## Ag₂Ni₃F₈ (space group No. 12)
r2SCAN+U results
Pugh ratio (K/G): 4.18
longitudinal elastic wave velocity (v_l): 4.17 km/s
transverse acoustic velocity: 1.77 km/s
Debye-averaged speed of sound: 2.01 km/s
Debye temperature θ_D: 250 K
lower limit of lattice thermal conductivity: 0.75 W/m-K

## NiRh2O4 (space group Fd-3m)
DFT-HSE06 results
site magnetic moment (max.): 1.67 Bohr magnetons
μ_0M_s: 0.00 T
energy by which FM order is favored over the best competing order: -3 meV per magnetic atom

## Sc3PtIn3Ge2 (space group P-62m)
DFT-r2SCAN results
mean atomic volume: 20.1 Å^3/atom

## spinel CoCr2O4 (space group Fd-3m)
rev-vdW-DF2 results
theoretical lowest direct bandgap: 0.43 eV
experimental value: band gap 2.5 eV (single crystal, 10 K, optical conductivity onset from reflectivity)

## YMnCo (space group No. 74)
DFT-r2SCAN results
plasma frequency ω_p: 3.21 eV
rms electron group velocity at E_F: 3.18 ×10⁵ m/s
ρλ: 17.7 ×10⁻¹⁶ Ω m²
minimum plasma energy ħω_p: 2.92 eV
Drude plasma energy (maximum over directions): 3.51 eV
ρ × λ (best axis): 14.0 ×10⁻¹⁶ Ω m²

## BaIrSn (space group No. 14)
DFT-r2SCAN results
CIELAB lightness L*: 71
a* (CIELAB colour): 3
b*: 1
C* value in CIELAB color space: 3

## SrPdZnGa (space group No. 160)
DFT-r2SCAN results
mean atomic volume: 22.8 Å^3/atom

## Sr₂ScPd₄Sn₃ (space group No. 115)
DFT-r2SCAN results
density of states at the Fermi energy including spin-orbit interaction: 0.46 per eV per atom

## BaZnGa₂Sn (space group No. 44)
DFT-r2SCAN results
Fermi-level DOS projected onto Ba 5d orbitals (per eV per Ba atom): 0.23
Fermi-level DOS projected onto Zn 3d orbitals (per eV per Zn atom): 0.006
Fermi-level DOS projected onto Ga 4s orbitals (per eV per Ga atom): 0.038
Fermi-level DOS projected onto Ga 4p orbitals (per eV per Ga atom): 0.27
Fermi-level DOS projected onto Sn 5s orbitals (per eV per Sn atom): 0.064
Fermi-level DOS projected onto Sn 5p orbitals (per eV per Sn atom): 0.22

## Hf₃Pd₁₂Cu (space group No. 123)
DFT-r2SCAN results
worst-axis ρ_0λ: 35.1 ×10⁻¹⁶ Ω m²

## Zr₂CrFe₃ (space group No. 166)
mTASK results
remark: not the ground state
density of states within about 0.2 eV of the Fermi energy: 0.545 states/eV per atom
spin polarization near E_F: -45.01 %
max. atomic spin moment m_s: 3.332 Bohr magnetons

## anti-Ruddlesden-Popper Ca₄Sb₂O (space group No. 139)
DFT-r2SCAN results
magnetic moment per atom: 0.00 μB/atom

## Sc₄Bi₂N (space group No. 139)
DFT-r2SCAN results
Fermi-level DOS projected onto Sc 3d orbitals (per eV per Sc atom): 0.95
Fermi-level DOS projected onto Bi 6s orbitals (per eV per Bi atom): 0.012
Fermi-level DOS projected onto Bi 6p orbitals (per eV per Bi atom): 0.12
Fermi-level DOS projected onto N 2p orbitals (per eV per N atom): 0.060

## La(H2PO2)3 (space group P-1), (001) surface, ending in H2P over O, from the bulk band edges
DFT-r2SCAN results
E_vac − E_CBM: 1.37 eV

## CoNi₃Cu (space group No. 160)
DFT-r2SCAN results
plasma frequency ω_p: 6.78 eV
rms electron group velocity at E_F: 4.61 ×10⁵ m/s
ρλ: 6.10 ×10⁻¹⁶ Ω m²
minimum plasma energy ħω_p: 5.79 eV
Drude plasma energy (maximum over directions): 7.22 eV
ρ × λ (best axis): 5.03 ×10⁻¹⁶ Ω m²

## YbPtGa (space group No. 62)
DFT-r2SCAN results
electric field gradient V_zz at Ga: 5.88 ×10²¹ V/m²
EFG asymmetry parameter η at the Ga site: 0.46
magnitude of C_Q(Ga): 24.3 MHz
maximum gallium nuclear quadrupole resonance (NQR) frequency: 12.6 MHz

## C₁₀H₄CuN₅O₂ (space group No. 2)
r2SCAN+rVV10 results
mean atomic volume: 11.4 Å^3/atom
experimental value: volume 12.22 Å³/atom (295 K, diffraction)

## Bi3Sb (space group R3m)
r2SCAN+rVV10 results
real dielectric function ε_1(633 nm): -19
imaginary part of the dielectric function at 633 nm: 51

## SrY₂O₄(001) (Pnma)/AlInAs₂(112) (P4̄m2) [zincblende (110)] heterointerface
r2SCAN+rVV10 with HSE06 band edges results
valence-band edge of the film above that of the substrate: -3.23 eV
conduction-band edge of the film above that of the substrate: 0.68 eV

## glassy 75HfO₂–25MgO (mol%)
r2SCAN+rVV10 results
remark: a learned potential made the glass
ρ: 8.39 g/cc

## Zr12Co6Sb (space group Im-3)
DFT-r2SCAN results
mean Zr spin magnetic moment including the spin polarization it induces: 0.13 Bohr magnetons

## Sr₂NiO₃ (space group No. 71)
DD-r2SCANH with spin-orbit coupling results
smallest vertical gap relative to the band gap E_g, both from DD-r2SCANH: 0.12 eV

## ZrTiCN (space group No. 160)
DFT-r2SCAN results
mean atomic volume: 11.2 Å^3/atom

## InSe(0001) (P6₃/mmc) on top of BiSe₂(101̄) (C2/m)
r2SCAN+rVV10 results
work of separation per unit area: 0.20 J/m2
minimum interfacial distance: 3.10 Å
interface dipole barrier: -0.34 eV

## Lu₂Cu₂O₂SeS (space group No. 99)
DFT-r2SCAN results
electric field gradient V_zz at Cu: 1.55 ×10²¹ V/m²
EFG asymmetry parameter η at the Cu site: 0.31
magnitude of C_Q(Cu): 8.23 MHz
maximum copper nuclear quadrupole resonance (NQR) frequency: 4.18 MHz
electric field gradient V_zz at O: 1.08 ×10²¹ V/m²
EFG asymmetry parameter η at the O site: 0.28

## K₂LiPu₃O₁₂ (space group No. 166)
r2SCAN shifted to the HSE06 gap results
static refractive index n(0): 2.17
high-frequency dielectric constant ε_∞: 4.72
refractive index n (λ = 589 nm): 2.36
Δn (long-wavelength limit): 0.195
birefringence Δn at 589 nm: 0.365
absorption threshold for vertical transitions at α = 1 μm⁻¹: 2.83 eV

## RbCdBr₂F (space group No. 11)
r2SCAN+rVV10 results
E_f: -1.85 eV per atom

## Cu₃OF₅ (space group No. 2)
DFT-r2SCAN results
energy above the convex hull: 70 meV atom⁻¹
cohesive energy (E_coh): 3.65 eV per atom
mass density: 5.03 g/cc

## Cs₂AlBSe₄ (space group No. 5)
r2SCAN+rVV10 results
m_h* (3° from c): 0.92 mₑ
hole effective mass at 3° from the normal to the bc plane: 1.4 mₑ

## FeNi₂Pt₆ (space group No. 136)
DFT-r2SCAN results
plasma frequency ω_p: 4.64 eV
rms electron group velocity at E_F: 4.46 ×10⁵ m/s
ρλ: 11.3 ×10⁻¹⁶ Ω m²
minimum plasma energy ħω_p: 4.46 eV
Drude plasma energy (maximum over directions): 4.73 eV
ρ × λ (best axis): 11.0 ×10⁻¹⁶ Ω m²

## GaAs(110) with an YRh₅ overlayer
DFT-r2SCAN results
γ_int: -0.53 J/m2

## La₂ZnAl₃ (space group No. 69)
DFT-r2SCAN results
plasma frequency ω_p: 3.05 eV
rms electron group velocity at E_F: 3.73 ×10⁵ m/s
ρλ: 21.8 ×10⁻¹⁶ Ω m²
minimum plasma energy ħω_p: 2.99 eV
Drude plasma energy (maximum over directions): 3.16 eV
ρ × λ (best axis): 20.2 ×10⁻¹⁶ Ω m²